Compound  Symmetry  System  Functional  Remark  Result  measured
amorphous Ge–As–Se (30 at.% Ge, 25 at.% As and 45 at.% Se)  -  -  r2SCAN+rVV10  a learned potential made the glass  harmonic specific heat at 100 K 0.220 kJ/(kg K); harmonic specific heat at 150 K 0.267 kJ/(kg K); harmonic specific heat at 200 K 0.290 kJ/(kg K); harmonic specific heat at 250 K 0.303 kJ/(kg K); harmonic specific heat at 300 K 0.310 kJ/(kg K); harmonic specific heat at 400 K 0.318 kJ/(kg K)  -
SrGe5Te6  C2/m  -  DFT-HSE06  -  electron band mass 0.13 mₑ  -
Bi2CdGeO6  P21/c  -  DFT-r2SCAN  -  ΔE_hull 0.0 meV per atom; crystal binding energy relative to isolated atoms 4.15 eV/atom; ρ_calc 7.68 g/cm3; ΔE_f with SOC -1.404 eV/atom  -
rhombohedral PtSe2  R-3m, #166  -  r2SCAN+rVV10 and r2SCAN  -  orientationally averaged clamped-ion permittivity 17.80  -
Zn3TeSe2  Cc  temperature: 900, bands: hse06, carriers: holes, doping: 19  strained cells' stresses (r2SCAN)  -  longitudinal modulus C_L as entered in AMSET 97 GPa  -
orthorhombic Ir2S3  Pbcn, #60  vacancy on the Ir sublattice, growth conditions most conducive to defect formation  r2SCAN with HSE06 band edges  further charges may be stable  formation energy (E_F = E_g/2) 1.81 eV  -
cubic As3SbY4  Pm-3m, #221  -  DFT-PBEsol  -  Voigt–Reuss–Hill shear modulus 50.03 GPa; E_Hill 123.5 GPa; highest phonon frequency at q = 0 for the cell used in the calculation 223.1 cm-1; excess enthalpy over a mechanical mixture of Fm-3m YSb and Fm-3m YAs 44.21 meV per atom; Poisson's ratio ν_H in the Hill approximation 0.235; longitudinal sound speed in the polycrystalline material 4.977 km/s  -
tetragonal CoNiPd  I4mm, #107  -  DFT-r2SCAN  -  total magnetic moment per atom 1.0 μB/atom  -
trigonal Cs2La2SSe3  P3m1, #156  (0001) in-plane biaxial strain of +0.75%  WC  -  average volume per atom 34 Å^3/atom  -
monoclinic Ca3O12Ti4Y  Pm, #6  -  DFT-HSE06  -  calculated energy gap for one spin direction 4.57 eV  -
tetragonal GaGeMn4  P4/nmm, #129  (201) surface  DFT-r2SCAN  -  surface energy γ 1.5 J/m2  -
InS  Pnnm  -1% biaxial strain in the (100) plane  DFT-r2SCAN  -  average volume per atom 25 Å^3/atom  unstrained InS (Pnnm): volume 23.29 Å³/atom (diffraction)
Sc3Pt2Ga9  Immm  -  DFT-r2SCAN  -  average interband contribution to Im(ε) in the 800–2500 nm range 29  -
trigonal MoS6W2  P3m1, #156  -  r2SCAN with spin–orbit coupling  The undoped crystal's own electrons and holes change the coefficient by 10 μV/K or more up to 10¹⁸ per cm³ at 900 K, and the second set's often at heavier doping and lower temperature too. Those values hang on the gap, and on giving electrons and holes the same relaxation time. r2SCAN usually makes a gap too narrow. HSE06 gives these bands a gap of 1.35 eV  Seebeck coefficient α at 600 K without doping -133 uV/K; Seebeck coefficient α at 900 K without doping -64 uV/K  -
tetragonal AgAu4La2Zn3  P-4m2, #115  -  DFT-r2SCAN  -  ε″ (interband, 0.5 eV) 101; ε″ (interband, 0.75 eV) 63; ε″ (interband, 1 eV) 40; ε″ (interband, 1.25 eV) 25; ε″ (interband, 1.5 eV) 16; ε″ (interband, 2 eV) 11  -
cubic Ta3Al2C(110)/tetragonal AlGaAs2(100) [zincblende (110)] Schottky contact  -  -  r2SCAN+rVV10 with HSE06 band edges  this method failed a lab check: a barrier's change between two metals on one substrate  Φ_Bn 0.92 eV; Φ_Bp 0.83 eV  -
SiB6  Pm-3m  -  DFT (LDA)  -  calculated smallest direct gap 0.61 eV  SiB6 (Pnnm): band gap 0.5 eV (approximate)
Ba2CaWN4  Pmmn  -  r2SCAN shifted to the HSE06 gap  -  n (E ∥ a, λ = 589 nm) 2.41; n_b(589 nm) 2.44; c-axis refractive index at 589 nm 2.43  -
orthorhombic AsCsSe4Sr  Pnma, #62  -  DFT-HSE06  -  calculated smallest direct gap 2.16 eV  -
monoclinic CsGeOSe2Tl  C2/m, #12  -  r2SCAN+rVV10  -  principal EFG component V_zz at the Ge site 8.86 ×10²¹ V/m²; Ge quadrupolar asymmetry parameter η_Q 0.24; absolute value of the nuclear quadrupole coupling constant of germanium 42.0 MHz; frequency of the uppermost Ge NQR line 6.97 MHz; principal EFG component V_zz at the O site 9.09 ×10²¹ V/m²; O quadrupolar asymmetry parameter η_Q 0.95  -
CdZnO2  P3m1  -  DFT-r2SCAN  -  vib. free energy (50 K) 52 meV per atom; vib. free energy (100 K) 49 meV per atom; vib. free energy (200 K) 34 meV per atom; vib. free energy (298 K) 12 meV per atom; vib. free energy (600 K) -97 meV per atom; vib. free energy (1000 K) -298 meV per atom  -
monoclinic BaCa4Se5  C2/m, #12  -  r2SCAN+rVV10  -  average volume per atom 28 Å^3/atom  -
orthorhombic Au3Mg2Sr  Cmcm, #63  -  DFT-r2SCAN  -  hyperbolic window width 0.00 eV; average interband contribution to Im(ε) in the 800–2500 nm range 40  -
monoclinic Cu2O4Y  C2/c, #15  -  PBEsol+U  without LO-TO splitting  ω_max(Γ) 633 cm-1  -